Calculated properties

PBEsol+DMFT predicts that RuP (space group Pnma) has an electronic specific-heat coefficient γ of 4.308 mJ/(mol K²). r2SCAN+DMFT at 600 K with a fixed double counting, paramagnetic predicts that CoSi (space group C2/m) has a PM-state E_gap (DMFT) of 0.0 eV, a correlation-induced mass enhancement calculated with DMFT of 1.26, a Sommerfeld constant per formula unit calculated within DMFT of 2.5 mJ/(mol K²), a largest DMFT instantaneous local moment m_inst along the spin quantisation axis of 1.30 μ_B and a max. long-lived local moment mz (DMFT, PM phase) of 0.09 μ_B. Experimentally, CoSi (P213) has a Sommerfeld coefficient of 1 mJ/(mol K²) (at a low temperature, from the heat capacity, on a single crystal).